Computed values

With DFT (r2SCAN), we obtain for tetragonal Hf<sub>2</sub>TiAlC (space group P4/mmm) a plasma energy of 3.10 eV, a Fermi velocity v<sub>F</sub> (rms) of 3.17 ×10⁵ m/s, a ρ·λ of 18.2 ×10⁻¹⁶ Ω m², a plasma frequency along the direction where it is lowest of 3.05 eV, a largest principal value of ω<sub>p</sub> of 3.12 eV and a best-axis ρλ of 17.3 ×10⁻¹⁶ Ω m².

Calculations on tetragonal Sc<sub>2</sub>Ti<sub>2</sub>CBi<sub>2</sub> (space group I4/mmm) with DFT (r2SCAN) (remark: metallic, and in good metals electrons carry most of the heat) yield a B/G of 1.68, a compressional wave velocity of 4.30 km/s, a transverse speed of sound of 2.47 km/s, a mean acoustic wave velocity of 2.75 km/s, a characteristic Debye temperature Θ of 302 K and an amorphous limit of the lattice thermal conductivity of 0.70 W/(m K).

Calculations on monoclinic Au<sub>8</sub>Sn<sub>3</sub>Bi<sub>3</sub> (space group C2/m) with DFT (r2SCAN) yield an Au 5d orbital occupancy per atom of 9.7, a centre of gravity of the occupied Au 5d states with respect to the Fermi energy of -4.71 eV, a Sn 5s orbital occupancy per atom of 1.7, a centre of gravity of the occupied Sn 5s states with respect to the Fermi energy of -7.07 eV, a Sn 5p orbital occupancy per atom of 2.6 and a centre of gravity of the occupied Sn 5p states with respect to the Fermi energy of -3.47 eV.

With DFT-PBEsol, we obtain for tetragonal Mg<sub>2</sub>AgAlSe<sub>4</sub> (space group I-42m) (+1.6% (001) biaxial strain) a total (electronic + ionic) dielectric constant of 8.3.

With r2SCAN+D3(BJ), we obtain for SeO2 (space group P212121) (at 1 GPa) a volume per atom of 13.8 Å^3/atom. In the lab, SeO2 (P42/mbc) at ambient pressure shows a volume of 14.58 Å³/atom (139 K, diffraction).

With DFT (r2SCAN), we obtain for Sc3Ru3SiSb2 (space group P-62m) an E<sub>form</sub> of -0.89 eV per atom.

Calculations on orthorhombic LaCo<sub>2</sub>PtAl<sub>2</sub> (space group Cccm) with WC yield a DOS within ~0.4 eV of E<sub>F</sub> of 0.831 states/eV per atom.

With DFT (r2SCAN), we obtain for orthorhombic BaMgIn (space group Pnma) a reflectivity (450 nm) of 53 %, a reflectivity (550 nm) of 49 %, a reflectivity (633 nm) of 54 % and a reflectivity (650 nm) of 55 %.

Calculations on GaGeSe (space group R-3m) with r2SCAN+rVV10 shifted to the HSE06 gap yield a long-wavelength limit of the optical refractive index n<sub>∞</sub> of 3.02, an ε<sub>∞</sub> of 9.14, a real part of the complex refractive index at 589 nm of 3.32, a Δn(λ → ∞) of 0.078, a double refraction for 589 nm light of 0.020 and a photon energy hν at the 1 per micron onset of direct absorption of 1.15 eV.

With PET-OMat-S (machine-learned potential), we obtain for rhombohedral NbMo<sub>6</sub> (space group R-3m) an E<sub>form</sub> of -0.05 eV per atom.

With RS-DDH, we obtain for orthorhombic strontium pyroantimonate (Sr<sub>2</sub>Sb<sub>2</sub>O<sub>7</sub>) (space group Imma) (-2.4% (001) biaxial strain) a calculated band gap E<sub>g</sub> of 4.59 eV. Experimentally, unstrained Sr2Sb2O7 (Imma) has a band gap of 3.86 eV (powder, UV-vis diffuse reflectance).

With MS-PBEl, we obtain for a (101)-oriented slab of Y<sub>4</sub>ZnAl (≈10 Å thick, Y → Sc substitution at the outermost Y sites) a calculated band gap E<sub>g</sub> of 0.00 eV.

Calculations on tetragonal Sr<sub>3</sub>Fe<sub>2</sub>O<sub>7</sub> (space group I4/mmm) with DFT (r2SCAN) yield a volume per atom of 12.3 Å^3/atom. Experimentally, Sr3Fe2O7 (P4/mmm) has a volume of 12.60 Å³/atom (diffraction).

Calculations on tetragonal SrMgPt (space group P4/nmm) with DFT (r2SCAN) yield an EFG V<sub>zz</sub> (Sr) of 0.98 ×10²¹ V/m², a η of the EFG at Sr of 0.00, a Sr quadrupolar coupling constant C<sub>Q</sub> (absolute value) of 7.20 MHz, a highest NQR transition frequency for Sr of 1.20 MHz, an EFG V<sub>zz</sub> (Mg) of 0.25 ×10²¹ V/m² and a η of the EFG at Mg of 0.00.

Calculations on tetragonal CoRhAl<sub>2</sub> (space group P4/mmm) with DFT (r2SCAN) yield a Néel temperature T<sub>N</sub> of 356 K, a mean-field critical temperature of 445 K and an energy span of the magnon dispersion of 595 meV.

With r2SCAN+U, we obtain for rhombohedral Ba<sub>6</sub>Ni<sub>5</sub>O<sub>15</sub> (space group R32) a minimum nickel–oxygen bond distance d<sub>min</sub> of 1.83 Å and a minimum barium–oxygen bond distance d<sub>min</sub> of 2.57 Å.